Crystal, Space group, Case, Theory, Remark, Result, experiment
trigonal CsYPuI₆, No. 149, -, r2SCAN+U, -, calculated E_g (direct) 0.81 eV; calculated band gap with SOC 0.46 eV, -
monoclinic BiTeO₄, No. 5, -, GW (G0W0 from r2SCAN), -, calculated E_g (direct) 4.27 eV; QP weight at the VBM 0.77; quasi-particle pole strength at the conduction band bottom 0.81; calculated band gap with SOC 3.98 eV; calculated lowest direct bandgap including spin-orbit interaction 4.14 eV, -
monoclinic Ba₂MgAs₂, No. 14, -, HSE06 hybrid DFT, -, calculated E_g (direct) 2.07 eV; calculated band gap with SOC 2.00 eV, -
Cd3BeSe4, I-42m, -, HSE06 hybrid DFT, -, calculated E_g (direct) 2.07 eV, -
orthorhombic ZnCoPu₂O₈, No. 65, -, HSE06 hybrid DFT, -, calculated E_g (direct) 1.99 eV, -
monoclinic Cd₅ZnO₆, No. 12, -, HSE06 hybrid DFT, -, calculated E_g (direct) 1.07 eV; calculated band gap with SOC 1.02 eV; calculated lowest direct bandgap including spin-orbit interaction 1.06 eV, "Cd5ZnO6 (alloy, Fm-3m): optical gap 2.88 eV (film, optical absorption)"
orthorhombic Bi₂Te₃, No. 62, -, HSE06 hybrid DFT, -, calculated E_g (direct) 0.98 eV; calculated band gap with SOC 0.33 eV; calculated lowest direct bandgap including spin-orbit interaction 0.34 eV, "Bi2Te3 (R-3m): smallest direct gap 0.18 eV; Bi2Te3 (trigonal, R-3m): band gap 0.13 eV"
RbUCl6, R-3m, -, r2SCAN+U, -, calculated E_g (direct) 2.43 eV; calculated band gap with SOC 2.15 eV, -
monoclinic TlYI₄, No. 12, -, HSE06 hybrid DFT, -, calculated E_g (direct) 2.72 eV; calculated band gap with SOC 2.31 eV; calculated lowest direct bandgap including spin-orbit interaction 2.53 eV, -
rhombohedral Ba₂Mg(BO₃)₂, No. 166, -, HSE06 hybrid DFT, -, calculated E_g (direct) 6.61 eV; calculated band gap with SOC 6.62 eV, -
La2O3, R-3c, -, r2SCAN meta-GGA, -, calculated E_g (direct) 4.49 eV, "La2O3 (C-form, Ia-3): optical gap 5.6 eV (film, onset of strong absorption, UV absorption edge)"
monoclinic C₆H₁₈N₂O₁₀Te₂V₂, No. 14, -, HSE06 hybrid DFT, -, calculated E_g (direct) 4.32 eV; calculated band gap with SOC 4.29 eV, -
chalcopyrite AgAlS2, I-42d, on the r2SCAN structure, DD-RSH-CAM with spin-orbit coupling, -, calculated E_g (direct) 3.86 eV, "band gap 3.13 eV (single crystal, room-temperature gap)"
cubic SrCaAuBi, No. 216, -, HSE06 hybrid DFT, -, calculated E_g (direct) 0.43 eV; calculated band gap with SOC 0.17 eV; calculated lowest direct bandgap including spin-orbit interaction 0.17 eV, -
CuAuCrO5, P-1, -, r2SCAN+U, -, calculated E_g (direct) 0.59 eV, -
monoclinic In₂Ti₃S₈, No. 12, -, HSE06 hybrid DFT, -, calculated E_g (direct) 1.00 eV, -
orthorhombic Mg₃CoO₄, No. 65, -, r2SCAN+U, -, calculated E_g (direct) 3.34 eV, -
orthorhombic FeSi₂, -, -, OFR2, -, calculated E_g (direct) 0.88 eV, "smallest direct gap 0.89 eV (β, 85 K, optical measurements)"
monoclinic C₄H₆N₁₁NaO₂, No. 15, -, HSE06 hybrid DFT, -, calculated E_g (direct) 4.16 eV; calculated band gap with SOC 4.15 eV, -
Pr2ZrS5, Pnma, -, r2SCAN meta-GGA, 4f levels left out, calculated E_g (direct) 1.36 eV, -
alpha-Na₃PS₄, -, -, HSE06 hybrid DFT, -, calculated E_g (direct) 3.38 eV, "band gap 4.05 eV (powder, UV-vis diffuse reflectance)"
Cu2MnHfS4, I-42m, -, HSE06 hybrid DFT, -, calculated E_g (direct) 2.69 eV; calculated band gap with SOC 2.61 eV, -
dimorphite (As4S3), Pnma, -, PBE+D3, -, calculated E_g (direct) 1.66 eV, -
rhombohedral PbBiTe₄, No. 166, -, r2SCANh, -, calculated E_g (direct) 0.82 eV; density ρ 7.17 g/cm3; energy above the convex hull of competing phases 44 meV/atom, -